Calculated properties

HSE06 predicts that Ga substituting for Zn (site 2 of 2) in MgCdZnSe3 in P3m1 (1 in 6) has a calculated maximum gap around the Fermi energy of 1.323 eV and a calculated energy gap between occupied and unoccupied states of 0.000 eV.
HSE06 predicts that Se substituting for O (4-fold site) in perovskite YGaO3 in Pnma (1 in 24) has a calculated maximum gap around the Fermi energy of 4.414 eV and a calculated energy gap between occupied and unoccupied states of 4.414 eV.
TM predicts that Nb substituting for Mo in W2MoSe2Te4 in P-6m2 (1 in 4) (remark: doubtful: the moment doesn't fit the electron count, so bands are partly filled on this k-mesh) has a calculated maximum gap around the Fermi energy of 0.418 eV and a calculated energy gap between occupied and unoccupied states of 0.000 eV.
DSH gives a neutral Br-on-Na antisite (Br(Na)) (site 2 of 2) in YNa₂CsBr₆ in R3 (30-atom supercell) a calculated maximum gap around the Fermi energy of 4.503 eV and a calculated energy gap between occupied and unoccupied states of 4.503 eV.
TM predicts that a neutral Pb vacancy (site 3 of 3) in PbCdS2 in P1 (24-atom cell) has a calculated maximum gap around the Fermi energy of 1.185 eV and a calculated energy gap between occupied and unoccupied states of 0.000 eV.
r²SCAN gives W substituting for V (4-fold site) in MgV4O10 in P-1 (1 in 8) a calculated maximum gap around the Fermi energy of 1.578 eV and a calculated energy gap between occupied and unoccupied states of 0.046 eV.
HSE06 predicts that a neutral interstitial F atom (Fᵢ) in Cd₅MgS₆ in R3 (24-atom supercell) has a calculated maximum gap around the Fermi energy of 2.525 eV and a calculated energy gap between occupied and unoccupied states of 0.000 eV.
HISS gives a free-standing 2D crystal of ordered W₀.₄Mo₀.₆Se₂ a calculated maximum gap around the Fermi energy of 2.003 eV and a calculated energy gap between occupied and unoccupied states of 2.003 eV.
HSE06 gives Mg5Zn3O8 in I4/mmm a calculated maximum gap around the Fermi energy of 3.933 eV and a calculated energy gap between occupied and unoccupied states of 3.933 eV.
r2SCAN+rVV10 predicts that a Sc atom occupying a Zr lattice site (Sc(Zr)) (site 2 of 2) in Zr₃Lu₄O₁₂ in P1̄ (1 in every 6 substituted) has a calculated maximum gap around the Fermi energy of 4.516 eV and a calculated energy gap between occupied and unoccupied states of 0.000 eV.
HSE06 gives a Cu atom occupying a Mg lattice site (Cu(Mg)) in PtMgO₃ in R3c (1 in every 8 substituted) (remark: doubtful) a calculated maximum gap around the Fermi energy of 2.341 eV.
HSE06 predicts that Ba5Nb4O15 in P-3m1 has a calculated maximum gap around the Fermi energy of 4.161 eV and a calculated energy gap between occupied and unoccupied states of 4.161 eV. As measured, Ba5Nb4O15 (P-3m1) has a band gap of 3.59 eV (powder, UV-vis diffuse reflectance).
HSE06 gives a Be atom occupying a Si lattice site (Be(Si)) in wurtz-stannite HgCu₂SiS₄ (1 in every 4 substituted) a calculated maximum gap around the Fermi energy of 1.680 eV and a calculated energy gap between occupied and unoccupied states of 0.000 eV.
r2SCANh predicts that AlCa₂GeAs in P1̄ has a calculated maximum gap around the Fermi energy of 0.538 eV and a calculated energy gap between occupied and unoccupied states of 0.538 eV.
GGA-PBEsol gives In3AlP3As in Pmm2 a calculated maximum gap around the Fermi energy of 0.728 eV and a calculated energy gap between occupied and unoccupied states of 0.728 eV.
GGA-PBEsol predicts that a Ga atom occupying a Zn lattice site (Ga(Zn)) (site 3 of 3) in ordered Hg₀.₄Zn₀.₆S in Cm (1 in every 9 substituted) has a calculated maximum gap around the Fermi energy of 0.574 eV and a calculated energy gap between occupied and unoccupied states of 0.000 eV.